First-principles data

[DFT-r2SCAN] CsZnF3 (P6_3/mmc, #194): formation energy = -2.8 eV/atom
[DFT-r2SCAN] Cd2Hg3ZnSe3Te3 (Cm): volume = 31 Å³/atom
[DFT-PBE] Li3Mg2 (C2/m, #12), (100) face, slab thickness = 21.6 Å: density of states within about 0.2 eV of the Fermi level = 0.499 states/eV per atom
[DFT-r2SCAN] MnFe4Al8 (I4/mmm): density = 5.04 g/cm³, energy above competing phases = 72 meV/atom, cohesive energy = 4.08 eV/atom, states at Fermi level = 0.44 per eV per atom
[DFT-r2SCAN] LaRhAl4Si2 (P4/mmm, #123): density = 4.64 g/cm³, cohesive energy = 4.82 eV/atom, states at Fermi level = 0.30 per eV per atom
[HSE06@PBE] 4H-SiC (P6_3mc, #186), (0001) in-plane biaxial strain of +1.2%: computed band gap = 3.2 eV [expt.: unstrained SiC (4H, P63mc): band gap 3.26 eV (300 K)]
[DFT-PBEsol] NaLi2As (Fm-3m, #225): electron effective mass = 0.29 m_e
[DFT-PBEsol] zinc-blende CdTe (F-43m, #216), at p = 6 GPa: computed band gap = 1.0 eV [expt.: CdTe (F-43m) at ambient pressure: band gap 1.5 eV (single crystal, 300 K, photoacoustic absorption edge)]
[r²SCANh] Ba3V4O12 (Cmm2, #35): computed band gap = 1.6 eV
[MACE-MPA-0 (machine-learned potential)] AuPd2Sn (P-6m2, #187): volume = 19 Å³/atom
[DFT-PBE] CsScSn2S6 (C2/m, #12): computed least direct gap = 1.48 eV
[DFT (LDA)] CaMnO3 (Pnma): largest atomic moment = 2.11 μB, magnetisation = 0.00 T, lead of parallel spins over the best other order = -116 meV per magnetic atom [expt.: ordered moment 2.75 μB (orthorhombic perovskite, for Mn)]
[rev-vdW-DF2] GeSb2Se4 (R3m, #160) (remark: doubtful): computed smallest direct gap = 0.414 eV
[DFT-PBEsol] Zn2STe (R3m, #160), -0.5% [0001] uniaxial strain: shear modulus (Hill average) = 27.43 GPa, Young's modulus (Hill average) = 71.63 GPa, elastic constant C11 = 103.0 GPa, elastic constant C12 = 40.30 GPa, elastic constant C13 = 37.62 GPa
[DFT-PBEsol] ThSi2 (P6/mmm, #191): rise of pressure for each kelvin at fixed volume and 300 K by PBEsol = 3.66 MPa/K, absolute value of the mean linear thermal expansion at 300 K by PBEsol = 10.6 10⁻⁶/K
[DFT-PBEsol] rutile RuO2: logarithmic mean energy of the phonons that couple = 37.5 meV, London penetration depth without defects = 75 nm, coherence length without defects = 9 nm, spread of the superconducting gap over the Fermi surface = 83 %, product of λ and the phonons' mean square energy = 2009 meV²